Computed values

crystal, symmetry, theory, volume [Å3/atom], experiment
triclinic Cu3O8P2, "P-1, #2", DFT-r2SCAN, 10.9, volume = 10.82 Å³/atom (diffraction)
CuTiGe, P63mc, DFT-PBEsol, 14.1, -
orthorhombic LaRh3Sb, "Cmcm, #63", DFT-r2SCAN, 19.2, -
trigonal CsI3K2, "P-3m1, #164", DFT-PBEsol, 46.9, -